Computed values

Within HSE06 hybrid DFT, orthorhombic GdNaO$_6$Ti$_2$ (space group Pmn2$_1$) (remark: the magnetic order is undecided) is found to have a largest atomic moment of 6.88 μB and a magnetisation of 0.74 T.

Within r2SCAN meta-GGA, TlTiTe2 (space group P-3m1) (remark: the magnetic order is undecided) is found to have a largest atomic moment of 0.79 μB, a magnetisation of 0.08 T, a size of the spin polarisation at Fermi level of 49 % and a lead of parallel spins over the best other order of 0.0 meV per magnetic atom.

BaAg2MnO6 (space group P21/m) was studied in r2SCAN meta-GGA, where its largest atomic moment equals 2.40 μB, its magnetisation equals 0.00 T and its lead of parallel spins over the best other order equals -55 meV per magnetic atom.

rhombohedral LiPb<sub>5</sub>MnTa<sub>6</sub>S<sub>13</sub> (space group R3m) was studied in r2SCAN meta-GGA (remark: the magnetic order is undecided), where its largest atomic moment equals 3.86 μB, its magnetisation equals 0.00 T and its size of the spin polarisation at Fermi level equals 0.00 %.

Within r2SCAN meta-GGA, GdSc3O6 (space group R-3m) is found to have a largest atomic moment of 6.85 μB, a magnetisation of 0.00 T and a lead of parallel spins over the best other order of -5 meV per magnetic atom.

orthorhombic CeV<sub>2</sub>O<sub>5</sub> (space group Cmcm) was studied in r2SCAN meta-GGA, where its largest atomic moment equals 1.18 μB, its magnetisation equals 0.00 T and its lead of parallel spins over the best other order equals -13 meV per magnetic atom.

tetragonal Ba<sub>2</sub>Gd<sub>2</sub>O<sub>5</sub> (space group P4mm) was studied in r2SCAN meta-GGA, where its largest atomic moment equals 6.80 μB, its magnetisation equals 0.00 T and its lead of parallel spins over the best other order equals -2 meV per magnetic atom.

Within r²SCAN+U, Mg7NiMn6O14 (space group R-3) is found to have a largest atomic moment of 4.23 μB and a lead of parallel spins over the best other order of -55 meV per magnetic atom.

cubic Ce<sub>3</sub>PI<sub>3</sub> (space group I4<sub>1</sub>32) was studied in r2SCAN meta-GGA (remark: the magnetic order is undecided), where its largest atomic moment equals 1.11 μB, its magnetisation equals 0.19 T, its size of the spin polarisation at Fermi level equals 13 % and its lead of parallel spins over the best other order equals 6 meV per magnetic atom.

tetragonal Li<sub>2</sub>Ti<sub>2</sub>As<sub>2</sub>O (space group I4/mmm) was studied in r2SCAN meta-GGA, where its largest atomic moment equals 0.50 μB, its magnetisation equals 0.00 T and its lead of parallel spins over the best other order equals -22 meV per magnetic atom.

tetragonal Ni<sub>2</sub>Pd<sub>6</sub>Te (space group I4/mmm) was studied in r2SCAN meta-GGA (remark: the magnetic order is undecided), where its largest atomic moment equals 1.11 μB, its magnetisation equals 0.25 T and its size of the spin polarisation at Fermi level equals 38 %.

hexagonal ScMn<sub>6</sub>Sn<sub>4</sub>Ge<sub>2</sub> (space group P6/mmm) was studied in r2SCAN meta-GGA, where its largest atomic moment equals 3.41 μB, its magnetisation equals 0.00 T, its size of the spin polarisation at Fermi level equals 0.00 % and its lead of parallel spins over the best other order equals -17 meV per magnetic atom.

FeVO<sub>4</sub>-IV was studied in r²SCAN+U, where its largest atomic moment equals 3.91 μB, its magnetisation equals 0.00 T and its lead of parallel spins over the best other order equals -28 meV per magnetic atom. Experiment gives FeVO4 (P-1) an ordered moment of 4.51 μB (for Fe, the largest of three sites, along the ellipse's major axis, at 2 K, by neutron diffraction).

Within r2SCAN meta-GGA, cubic La<sub>3</sub>Ga<sub>3</sub>V<sub>2</sub>O<sub>12</sub> (space group Ia-3d) (remark: the magnetic order is undecided) is found to have a largest atomic moment of 1.54 μB, a magnetisation of 0.00 T and a lead of parallel spins over the best other order of -1 meV per magnetic atom.

monoclinic ZnMoO<sub>2</sub> (space group C2/m) was studied in HSE06 hybrid DFT, where its largest atomic moment equals 0.66 μB and its magnetisation equals 0.00 T.

Na7TaMo4Tc3O24 (space group P1) was studied in r²SCAN+U (remark: the magnetic order is undecided), where its largest atomic moment equals 1.30 μB, its magnetisation equals 0.00 T and its lead of parallel spins over the best other order equals -148 meV per magnetic atom.

LaMoO4 (space group C2/c) was studied in r²SCAN+U, where its largest atomic moment equals 0.48 μB, its magnetisation equals 0.00 T and its lead of parallel spins over the best other order equals -2 meV per magnetic atom.

tetragonal Fe<sub>5</sub>Co<sub>6</sub>Al (space group I4/mmm) was studied in r2SCAN meta-GGA, where its largest atomic moment equals 3.09 μB, its magnetisation equals 2.11 T, its size of the spin polarisation at Fermi level equals 50 % and its lead of parallel spins over the best other order equals 154 meV per magnetic atom.

tetragonal Ge<sub>2</sub>IrO<sub>6</sub> (space group P-42<sub>1</sub>m) was studied in r2SCAN meta-GGA, where its largest atomic moment equals 0.25 μB, its magnetisation equals 0.00 T and its lead of parallel spins over the best other order equals -22 meV per magnetic atom.

Within r²SCAN+rVV10, BiNbSb2Te6 (space group P3) (remark: the magnetic order is undecided) is found to have a largest atomic moment of 0.46 μB, a magnetisation of 0.01 T, a size of the spin polarisation at Fermi level of 0.00 % and a lead of parallel spins over the best other order of 0.0 meV per magnetic atom.

trigonal NiFe<sub>2</sub>Al<sub>2</sub>Te<sub>3</sub> (space group P-3m1) was studied in r2SCAN meta-GGA, where its largest atomic moment equals 2.89 μB, its magnetisation equals 0.00 T, its size of the spin polarisation at Fermi level equals 0.00 % and its lead of parallel spins over the best other order equals -35 meV per magnetic atom.

Within r2SCAN meta-GGA, tetragonal Cu<sub>9</sub>Fe<sub>9</sub>S<sub>16</sub> (space group P-42m) (remark: the magnetic order is undecided) is found to have a largest atomic moment of 3.38 μB, a magnetisation of 0.06 T, a size of the spin polarisation at Fermi level of 46 % and a lead of parallel spins over the best other order of -217 meV per magnetic atom.

Within r2SCAN meta-GGA, ilmenite-type MnSnO<sub>3</sub> (space group R-3) is found to have a largest atomic moment of 4.16 μB, a magnetisation of 0.00 T and a lead of parallel spins over the best other order of -20 meV per magnetic atom.

LiMn2O4 (space group P41) was studied in r²SCAN+U, where its largest atomic moment equals 3.33 μB, its magnetisation equals 0.00 T and its lead of parallel spins over the best other order equals -13.8 meV per magnetic atom.